Computed values

| Compound | Symmetry | Case | Method | Calculated VBM–CBM gap [eV] | lab value |
|---|---|---|---|---|---|
| CsCl-type TiRu | - | - | DFT (r2SCAN) | 0.00 | band gap 0 eV (B2, a metal, no gap) |
| TiIn | No. 11 | - | rMS-RPBEl | 0.00 | - |
| BeZnSeTe | Pmm2 | - | evGW@r2SCAN | 2.88 | - |
| wurtzite BeS | - | at 4 GPa | HSE12s | 4.53 | BeS (F-43m) at ambient pressure: band gap 5.5 eV |
| sulvanite Cu3NbS4 | P-43m | - | rev-vdW-DF2 | 1.63 | - |
| LiBaPb₂ | No. 11 | - | hybrid DFT (HSE06) | 0.00 | - |
| In₂GaCrBr₆ | No. 148 | - | hybrid DFT (HSE06) | 1.55 | - |
| HfZrMoCu | P4mm | - | SCAN | 0.00 | - |
| Ba₃GeO | No. 221 | - | hybrid DFT (HSE06) | 0.00 | Ba3GeO (orthorhombic inverse perovskite, Pnma): band gap 0.58 eV (ceramic, 300 K, diffuse reflectance) |
| beta-K₂CO₃ | No. 15 | - | GW (G0W0@r2SCAN) | 7.46 | - |
| Pd₃As₂ | No. 72 | - | DFT (r2SCAN) | 0.00 | - |
| In₄NSb₂As | No. 6 | - | hybrid DFT (HSE06) | 0.00 | - |
| K₂ZnCl₄ | No. 33 | - | r2SCAN+rVV10 | 5.13 | - |
| Ca₃Bi₂O₈ | No. 88 | - | hybrid DFT (HSE06) | 2.19 | - |
| BaMgBiF | P4/nmm | - | hybrid DFT (HSE06) | 1.50 | band gap 0.9 eV (LaOAgS-type (1111) tetragonal, powder, diffuse reflectance) |
| MgCd₂HgSe₄ | No. 38 | - | DFT (r2SCAN) | 0.79 | - |